Simulation summary

Within GGA-PBEsol, ScB3As4 (P-4m2) is found to have a lowest Γ-point phonon frequency excluding acoustic modes (imaginary reported as negative) of 64.80 cm^-1.
Within r²SCAN with HSE06 band edges, the CaSi/AlGaAs2(001) interface (remark: this method failed a lab check: a barrier's change between two contacts on one III–V crystal; this method failed a lab check: a barrier's change between two nitrides or other such compounds on Si or Ge) is found to have an n-type barrier height of 0.778 eV and a p-type barrier height of 0.962 eV.
La6InTe5 (C2/m) was studied in r²SCAN+rVV10, where its n(La 5d) per atom summed over filled states equals 2.1, its DOS-weighted average of E − E_F over occupied La 5d states equals -2.72 eV, its n(La 4f) per atom summed over filled states equals 0.2, its DOS-weighted average of E − E_F over occupied La 4f states equals -1.98 eV, its n(In 5s) per atom summed over filled states equals 1.2 and its DOS-weighted average of E − E_F over occupied In 5s states equals -5.14 eV.
Within HSE, an Al-for-Co substitution (AlCo) in CoGaGe (#62) (on 1 of 8 sublattice sites) is found to have a near-Fermi-level density of states (DOS, window half-width ≈ 0.4 eV) of 0.317 states/eV per atom.
A Cl-for-Se substitution (ClSe) in δ-GaSe (Wyckoff position 2a (0, 0, 0.36)) was studied in r²SCAN+rVV10 with HSE06 band edges, where its zero-phonon energy for hole capture at a centre of charge 0 equals 1.13 eV, its structural relaxation energy after a defect of charge 0 captures a hole equals 0.68 eV, its mean phonon energy ħω for hole capture at q = 0 equals 14 meV, its lower limit on the Huang–Rhys factor for hole capture by a center of charge 0 equals 47.1, its classical barrier ΔE_b for non-radiative hole capture in the 0 charge state equals 0.08 eV and its E_em (radiative h⁺ capture, initial charge 0) equals 0.46 eV.
CrIn2O8Sb (#65) was studied in r²SCAN+U, where its net magnetic moment μ equals 0.00 μ_B/atom.
Within the RPA on the volume (on r²SCAN's orbitals), ThSi2 (P6/mmm) is found to have a RPA equilibrium volume of 20.28 A^3/atom. Experiment gives it a volume of 19.35 Å³/atom (diffraction).
Within r²SCAN, CoSSn (#14) is found to have a G-modulus of 84.0 GPa, a modulus of elasticity of 204 GPa, a Poisson ratio of 0.21, a crystal density of 7.03 g/cc, a bulk modulus of 119 GPa and a universal anisotropic index of 0.38.